Computed values

| crystal | space group | case | method | remark | result | experiment |
|---|---|---|---|---|---|---|
| strontium magnesium palladium antimonide (SrMgPd4Sb2) | #166 | - | r²SCAN | - | abs(CQ) for Mg 0.360 MHz; Mg NQR frequency ν_NQR (highest line) 0.108 MHz; principal component of the electric field gradient at the antimony site -3.76 ×10²¹ V/m²; antimony electric field gradient (EFG) asymmetry parameter 0.00; abs(CQ) for Sb 49.3 MHz; Sb NQR frequency ν_NQR (highest line) 14.8 MHz | - |
| barium rhodium palladium antimonide (BaRhPdSb2) | #129 | - | r²SCAN | - | D(EF) with spin-orbit interaction 0.63 per eV per atom | - |
| calcium zirconium oxide (Ca2Zr3O8) | #12 | chlorine at the oxygen position, site 4i at 0.4 0 0.57 | r2SCAN with HSE06 band edges | further charges may be stable | FWHM at 300 K of the luminescence from hole capture by a centre of charge 0 0.68 eV | - |
| PrPdSn intermetallic | #62 | - | r²SCAN | - | formation enthalpy -0.95 eV atom⁻¹ | - |
| rubidium cadmium chloride (Rb4CdCl6) | #167 | - | r2SCAN and r2SCAN+rVV10 | - | static dielectric constant ε0 5.5 | - |
| barium indium phosphide (BaIn2P2) | #11 | - | r²SCAN | - | calculated density 5.13 g/cc; decomposition energy (negative if stable) -16 meV per atom; cohesion energy 3.49 eV atom⁻¹ | - |
| barium strontium rhodium oxide (Ba3SrRhO6) | #167 | - | r²SCAN | - | one-dimensional rms displacement of Ba atoms at 0 K 0.036 Å; one-dimensional rms displacement of Sr atoms at 0 K 0.038 Å; one-dimensional rms displacement of Rh atoms at 0 K 0.031 Å; one-dimensional rms displacement of O atoms at 0 K 0.060 Å | - |
| molybdenum iridium nitride (Mo3IrN) | #221 | on the lattice of Cr3IrN | r2SCAN+SOC | - | density of states within about 0.2 eV of the Fermi energy 0.622 states/eV per atom | - |
| zinc titanium nitride (ZnTi6N4) | #63 | (001) surface plane, outermost layer ZnTi, subsurface Ti | r²SCAN | - | E_vac − EF 4.12 eV | - |
| Sr2MgGa3 intermetallic | #8 | - | MACE-MPA-0 (machine-learned potential) | - | modulus of rigidity (Hill average) 20.98 GPa; VRH Young's modulus 52.36 GPa; Poisson's ratio (Hill) 0.248; longitudinal sound velocity vl (polycrystalline) 3.766 km/s; speed of sound (shear waves, polycrystal) 2.181 km/s; Debye temperature (elastic) 244.4 K | - |
| Y2Ir4Ge3Si | P-4m2 | neutral Y vacancy, 40-atom cell | DFT-LDA | - | density of states within about 0.4 eV of the Fermi energy 0.510 states/eV per atom | - |
| YAg(CO3)2 | #15 | (11-1) surface plane, outermost layer O, subsurface CO, O, Ag, O and YCO2 | r²SCAN | - | height of occupied surface states above the valence-band maximum (VBM) 0.96 eV; isotropic surface stress f (tensile positive) 0.7 N/m | - |
| lithium thallium manganese bromide (LiTl2MnBr6) | #14 | - | r2SCAN+U+rVV10 | - | Mn magnetic moment 4.09 μB | - |
| C12H12F4CuN2 | #2 | - | PBEsol+DMFT | - | highest long-lived on-site d-electron moment in the paramagnetic (PM) phase 0.919 μB; largest instantaneous d-shell moment m_inst 0.972 μB | - |
| Ca3Ir4Al7 | C2/m | - | r²SCAN | - | elastic tensor component C11 153 GPa; elastic tensor component C12 78.9 GPa; elastic tensor component C13 61.9 GPa; elastic tensor component C22 165 GPa; elastic tensor component C23 78.1 GPa; elastic tensor component C33 153 GPa | - |
| MnScGaS4 | Pnma | - | r²SCAN | - | abs(CQ) for Sc 6.22 MHz; Sc NQR frequency ν_NQR (highest line) 1.22 MHz; principal component of the electric field gradient at the gallium site -3.02 ×10²¹ V/m²; gallium electric field gradient (EFG) asymmetry parameter 0.10; abs(CQ) for Ga 12.5 MHz; Ga NQR frequency ν_NQR (highest line) 6.25 MHz | - |
| Ti2Pd2Zn intermetallic | #127 | - | r²SCAN | - | real part ε1 of the complex permittivity for 633 nm light -3.8; imaginary part of the dielectric function at 633 nm 27 | - |
| RhSe2Cl7 | P21/c | (010) surface | r2SCAN+rVV10 | - | specific surface energy 0.14 J m-2 | - |
| Sc2Au | P-62m | - | r²SCAN | - | Bader volume averaged over Sc sites 12.9 Å³; Bader volume averaged over Au sites 39.0 Å³ | - |
| CoPd2Pt6 intermetallic | #187 | - | r²SCAN | - | calculated density 17.7 g/cc | - |
| Rb2GeS3 | #12 | - | r2SCAN+rVV10 | - | average volume per atom 29.9 Å^3/atom | volume 30.40 Å³/atom (296 K, diffraction) |
| SeO | C2 | - | r2SCAN+rVV10 | - | average volume per atom 17.6 Å^3/atom | - |
| BaHf4S8 | R-3m | (0001) surface, ending in half a plane of Ba over 4 S | r2SCAN+rVV10 | - | specific surface energy 0.44 J m-2 | - |
| Mg2RhAl intermetallic | #99 | - | r²SCAN | - | real part ε1 of the complex permittivity for 633 nm light -2.7; imaginary part of the dielectric function at 633 nm 17 | - |
| yttrium copper scandium oxide (YCu2ScO4) | #164 | - | r²SCAN | - | static dielectric constant ε0 12.8 | - |
| LiPt2Al4 intermetallic | #123 | - | r²SCAN | - | RMS Fermi velocity vF,rms 10.21 10⁵ m/s; plasma frequency ωp along a 7.45 eV; plasma frequency ωp along b 7.45 eV; c-axis plasma frequency 6.79 eV | - |
| C16H15N3O | #2 | - | r2SCAN+rVV10 | - | effective mass of electrons 8.10 m_e | - |
| R-3m Ti8C5(0001) on P21/c Ca3WO6(001) | - | - | r2SCAN+rVV10 with HSE06 band edges | this method failed a lab check: a barrier's change between two metals on one substrate | electron Schottky barrier 0.21 eV; hole Schottky barrier 4.41 eV | - |
| Ca4(CN2)N2 | #62 | calcium self-interstitial | r2SCAN with HSE06 band edges | further charges may be stable | FWHM at 300 K of the luminescence from hole capture by a centre of charge 0 0.61 eV | - |
| aluminum vanadium oxide (AlVO4) | #13 | (11-1) surface plane | r²SCAN | - | specific surface energy 0.79 J m-2 | - |
| strontium scandium gallium oxide (Sr2ScGaO5) | #46 | nitrogen at the oxygen position, site 4b at 0.25 0.66 0.34, in the growth that favours it most | r2SCAN with HSE06 band edges | - | formation energy at the VBM for charge state +2 1.71 eV; formation energy at the VBM for charge state 0 2.09 eV; formation energy at the VBM for charge state -1 3.70 eV | - |
| rubidium manganese sulfide (Rb2MnS2) | #72 | - | r2SCAN+rVV10 | - | phonon contribution to the Helmholtz free energy (T = 50 K) 26 meV per atom; phonon contribution to the Helmholtz free energy (T = 100 K) 20 meV per atom; phonon contribution to the Helmholtz free energy (T = 200 K) -5 meV per atom; phonon contribution to the Helmholtz free energy (T = 298 K) -40 meV per atom; phonon contribution to the Helmholtz free energy (T = 600 K) -193 meV per atom; phonon contribution to the Helmholtz free energy (T = 1000 K) -455 meV per atom | - |